Calculated properties

We ran r2SCAN+rVV10 on Lu2Sn2O7 (Fd-3m) and found that its bulk modulus is 197 GPa.

When cubic NaRa2O6Br (Fm-3m) is calculated with HSE06 hybrid DFT, the bulk modulus is 83 GPa.

When orthorhombic Sr2MgHfO5 (Ima2) is calculated with r2SCAN meta-GGA, the bulk modulus is 119 GPa.

We ran r2SCAN meta-GGA on monoclinic GaCrS3 (C2/c) and found that its bulk modulus is 84 GPa.

We ran r2SCAN meta-GGA on monoclinic ScGaTi2Sn2Nb2O16 (P2) and found that its bulk modulus is 191 GPa.

When tetragonal RuRhAl2 (P4/mmm) is calculated with r2SCAN meta-GGA, the bulk modulus is 219 GPa.

We ran r2SCAN+rVV10 on trigonal thallium selenite (Tl2SeO3) (P-3) and found that its bulk modulus is 36 GPa.

When orthorhombic La2CoNiGe4 (Amm2) is calculated with r2SCAN meta-GGA, the bulk modulus is 97 GPa.

When 6H-Ba4Ta2O9 (P63/m) is calculated with r2SCAN meta-GGA, the bulk modulus is 83 GPa.

In experiments on Cu6Sn5 (C2/c), the bulk modulus is 84.4 GPa (ultrasonic pulse-echo). When monoclinic Cu6Sn5 is calculated with r2SCAN meta-GGA, the bulk modulus is 93 GPa.

We ran PET-OMAD-S (machine-learned potential) on CdIn2TeSSe2 (P1) and found that its bulk modulus is 28 GPa.

When Ca3Pt2Ga2 (Pbcm) is calculated with r2SCAN meta-GGA, the bulk modulus is 68 GPa.